Simulation summary

| formula | symmetry | experimental value | theory | result |
|---|---|---|---|---|
| ordered Ge$_{0.25}$Si$_{0.75}$O$_2$ | P2/m | - | DFT (PBEsol) | minimum optical phonon frequency ω$_{min}$ at the Γ point (imaginary modes negative) 197.4 cm-1; average linear CTE at room temperature 4.518 ppm/K; Grüneisen parameter at room temperature 1.220; constant-pressure heat capacity at room temperature 45.12 J/(mol K); S_298.15 30.30 J/(mol K) |
| RhAsS | P2$_1$3 | - | DFT (PBEsol) | minimum optical phonon frequency ω$_{min}$ at the Γ point (imaginary modes negative) 142.1 cm-1; average linear CTE at room temperature 6.442 ppm/K; Grüneisen parameter at room temperature 1.413; constant-pressure heat capacity at room temperature 66.21 J/(mol K); S_298.15 70.23 J/(mol K) |
| HfNb3CN3 | Pm-3m | - | DFT (r2SCAN) | minimum optical phonon frequency ω$_{min}$ at the Γ point (imaginary modes negative) 126.3 cm-1; average linear CTE at room temperature 10.39 ppm/K; Grüneisen parameter at room temperature 3.233; constant-pressure heat capacity at room temperature 165.28 J/(mol K); S_298.15 198.16 J/(mol K) |
| modified-fluorite RuO$_2$ | - | RuO2 (P42/mnm): linear thermal expansion coefficient 3.6 10⁻⁶/K (polycrystal, 293 K), heat capacity 56.5 J/(mol K) (298 K) | DFT (r2SCAN) | minimum optical phonon frequency ω$_{min}$ at the Γ point (imaginary modes negative) 214.8 cm-1; average linear CTE at room temperature 4.941 ppm/K; Grüneisen parameter at room temperature 1.475; constant-pressure heat capacity at room temperature 53.79 J/(mol K); S_298.15 40.77 J/(mol K) |
| Mg$_2$Ge | P4/nmm | Mg2Ge (Fm-3m): linear thermal expansion coefficient 15 10⁻⁶/K (300 K), linear thermal expansion coefficient 15 10⁻⁶/K (300 K, quoted from Chung et al.), Grüneisen parameter 1.38 (high-temperature value, thermal expansion), heat capacity 16.62 cal/(mol K) (298 K) | DFT (r2SCAN) | minimum optical phonon frequency ω$_{min}$ at the Γ point (imaginary modes negative) 102.6 cm-1; average linear CTE at room temperature 21.92 ppm/K; linear thermal expansion coefficient perpendicular to the c axis at room temperature 27.65 ppm/K; CTE ∥ c at room temperature 10.45 ppm/K; Grüneisen parameter at room temperature 1.877; constant-pressure heat capacity at room temperature 73.02 J/(mol K) |
| MgTiRhIn | F-43m | - | DFT (PBEsol) | minimum optical phonon frequency ω$_{min}$ at the Γ point (imaginary modes negative) 156.2 cm-1; average linear CTE at room temperature 12.21 ppm/K; Grüneisen parameter at room temperature 2.045; constant-pressure heat capacity at room temperature 94.24 J/(mol K); S_298.15 126.00 J/(mol K); double refraction (n$_e$ − n$_o$) 0.000 |
| ordered AlP$_{0.25}$As$_{0.75}$ | P$\bar{4}$m2 | - | DFT (PBEsol) | minimum optical phonon frequency ω$_{min}$ at the Γ point (imaginary modes negative) 81.26 cm-1; average ε$_∞$ 9.227; average linear CTE at room temperature 3.740 ppm/K; Grüneisen parameter at room temperature 0.524; constant-pressure heat capacity at room temperature 43.56 J/(mol K); S_298.15 52.08 J/(mol K) |
| Ba2TiSnO6 | Amm2 | - | DFT (PBEsol) | minimum optical phonon frequency ω$_{min}$ at the Γ point (imaginary modes negative) 95.22 cm-1; average linear CTE at room temperature 8.506 ppm/K; Grüneisen parameter at room temperature 1.353; constant-pressure heat capacity at room temperature 206.9 J/(mol K); S_298.15 233.8 J/(mol K) |
| InGa$_2$Al$_2$P$_5$ | I$\bar{4}$m2 | - | PET-OMAD-S (machine-learned potential) | minimum optical phonon frequency ω$_{min}$ at the Γ point (imaginary modes negative) 60.01 cm-1; average linear CTE at room temperature 3.305 ppm/K; Grüneisen parameter at room temperature 0.450; constant-pressure heat capacity at room temperature 216.7 J/(mol K); S_298.15 269.3 J/(mol K) |
| CdAlBiS | R3m | - | PET-OMAD-S (machine-learned potential) | minimum optical phonon frequency ω$_{min}$ at the Γ point (imaginary modes negative) 35.69 cm-1; average linear CTE at room temperature 7.993 ppm/K; linear thermal expansion coefficient perpendicular to the c axis at room temperature 11.18 ppm/K; CTE ∥ c at room temperature 1.613 ppm/K; Grüneisen parameter at room temperature 0.800; constant-pressure heat capacity at room temperature 93.24 J/(mol K) |
| half-Heusler LiAlSn | - | - | DFT (PBEsol) | minimum optical phonon frequency ω$_{min}$ at the Γ point (imaginary modes negative) 260.1 cm-1; average linear CTE at room temperature 14.38 ppm/K; Grüneisen parameter at room temperature 1.189; constant-pressure heat capacity at room temperature 68.94 J/(mol K); S_298.15 89.19 J/(mol K) |
| TiSi3O8 | Cmmm | - | DFT (PBEsol) | minimum optical phonon frequency ω$_{min}$ at the Γ point (imaginary modes negative) 141.8 cm-1; average linear CTE at room temperature 4.504 ppm/K; Grüneisen parameter at room temperature 1.190; constant-pressure heat capacity at room temperature 187.2 J/(mol K); S_298.15 125.2 J/(mol K) |